DFT results

Formula; Symmetry; Method; Average volume per atom [Å3/atom]; lab value
SiI2ClF5; P1; r2SCAN+D4; 22.7; -
BaNb2WSe6; No. 174; r²SCAN; 25.7; -
NpNi5; No. 191; r²SCAN; 13.3; -
EuNi2Sb2; No. 139; r²SCAN; 20.5; -
ordered Ta0.5Nb0.5N; No. 187; r²SCAN; 10.8; -
NbI2Cl2; No. 71; r2SCAN+rVV10; 30.4; -
PrRhAs; I41md; r²SCAN; 21.5; -
U2IrGe2; No. 12; r²SCAN; 21.1; -
YLiGe; No. 186; r2SCAN+D3(BJ)-ATM+SOC; 19.7; -
LuPd2Al3; P6/mmm; r²SCAN; 17.2; -
MgIn2Te4; No. 111; r2SCAN+rVV10; 35.2; -
K3Lu(PO4)2; No. 164; r²SCAN; 14.6; K3Lu(PO4)2 (P-3): volume 14.68 Å³/atom (diffraction)